Simulation summary

NpRh<sub>2</sub>Se<sub>6</sub>Tl<sub>3</sub> (space group C2/m) by r²SCAN → formation energy from the elements -0.75 eV atom⁻¹
ordered CdTe0.5Se0.25S0.25 (space group I-42m, No. 121), vacant sulfur site by r2SCAN+rVV10 with HSE06 band edges (remark: further charges may be stable) → (+2/0) CTL above the VBM 0.81 eV, (+2/0) CTL below the CBM 0.57 eV
Ge–Te–S glass (21 at.% Ge, 14 at.% Te and 65 at.% S) by r2SCAN+rVV10 (remark: a learned potential made the glass; its conductivities tend to be high) → glass-limit thermal conductivity at 300 K from Cahill's formula 0.30 W/m-K, Cahill-Pohl minimum thermal conductivity at high temperature 0.30 W/m-K, longitudinal sound velocity 2.39 km s⁻¹, transverse sound velocity v<sub>t</sub> 1.35 km s⁻¹
HgRb<sub>2</sub>Se<sub>8</sub>U<sub>3</sub> (space group P1) by r2SCAN+rVV10 → spin splitting between the valence band edges 0.47 eV, fully spin-polarised energy range at the bottom of the conduction band 0.26 eV
Sr3LaTi2O8 (space group P1) by r2SCAN+U shifted to the HSE06 gap → long-wavelength index of refraction 2.30, ion-clamped dielectric constant 5.29, optical anisotropy Δn in the long-wavelength limit 0.320, birefringence at a wavelength of 589 nm 1.165, energy at which direct absorption first reaches 1 per micrometre 1.56 eV
C<sub>7</sub>H<sub>6</sub>Cl<sub>3</sub>NO (space group P2<sub>1</sub>2<sub>1</sub>2<sub>1</sub>) by r2SCAN+rVV10 → nitrogen 2p occupation number per atom 3.1, centre of gravity of the occupied N 2p states with respect to the top of the valence band -5.26 eV, chlorine 3p occupation number per atom 5.0, centre of gravity of the occupied Cl 3p states with respect to the top of the valence band -3.16 eV
BiCuS<sub>4</sub>Zr (space group Imma) by HSE06+SOC → Seebeck coefficient at zero doping and 600 K with 1/τ(E) ∝ DOS(E) -432 μV K⁻¹, Seebeck coefficient at zero doping and 900 K with 1/τ(E) ∝ DOS(E) -313 μV K⁻¹
WRh4 (space group I4/mmm) by r²SCAN → lowest Γ-point phonon frequency excluding acoustic modes (imaginary reported as negative) 93.26 1/cm
Si<sub>0.68</sub>Al<sub>0.18</sub>P<sub>0.14</sub>O<sub>x</sub> glass by r2SCAN+rVV10 (remark: a learned potential made the glass) → harmonic phonon specific heat at 500 K 0.971 J/g·K, harmonic phonon specific heat at 600 K 1.04 J/g·K
AgGaGeSe<sub>4</sub> (space group I-4), p-type transport by HSE06+SOC → maximum S²σ/τ at 300 K 33 ×10¹⁰ W/(m K² s), maximum S²σ/τ at 600 K 55 ×10¹⁰ W/(m K² s), maximum S²σ/τ at 900 K 59 ×10¹⁰ W/(m K² s)
YZr<sub>5</sub> (space group P-62m) by r²SCAN → C<sub>abs</sub>/V of a small sphere in water (400–700 nm) 12 μm²/μm³, C<sub>abs</sub>/V of a small sphere in water (700–1350 nm) 4.0 μm²/μm³
Pd3AuTe8 (space group C2/m) by r2SCAN+rVV10 → resistivity × MFP, worst axis 14.8 ×10⁻¹⁶ Ω m²
LiSe<sub>2</sub>Sn (001) surface (space group Cm) by r2SCAN+rVV10 → surface energy 0.49 J/m2
HoNiSn2 (space group Pnma) by r²SCAN → 5d-projected local density of states at the Fermi level per eV per holmium atom 0.39, 3d-projected local density of states at the Fermi level per eV per nickel atom 0.31, 5s-projected local density of states at the Fermi level per eV per tin atom 0.032, 5p-projected local density of states at the Fermi level per eV per tin atom 0.22
AgP2BiS6 (space group P-1), Ti substituting for Bi, 1 in 4 by DD-r2SCANH → theoretical maximum bandgap in the neighbourhood of the Fermi energy 2.419 eV, theoretical energy of the lowest unoccupied state relative to the highest occupied state 2.419 eV, net μ<sub>spin</sub> per cell 1 μ_B, largest local magnetic moment (spin contribution) 0.887 μ_B; vs experiment: undoped AgP2BiS6 (P-1): band gap = 1.7 eV (powder, 295 K, diffuse reflectance)
AlLaLi<sub>2</sub>O<sub>4</sub> (space group I-42m), +0.8% biaxial strain in the (110) plane by HSE → theoretical smallest direct gap 6.726 eV